Calculated properties

We ran an estimate of Ce³⁺'s light (r2SCAN+U ΔSCF and a learned potential's force constants, scaled to measurement) on rhombohedral RbSrCl3 (space group R-3) and found that its predicted energy of the 5d–4f luminescence of Ce³⁺ is 3.56 eV.

We ran an estimate of Ce³⁺'s light (PBEsol ΔSCF and a learned potential's force constants, scaled to measurement) on monoclinic Rb2Ba3I8 (space group C2/m) and found that its predicted energy of the 5d–4f luminescence of Ce³⁺ is 3.12 eV.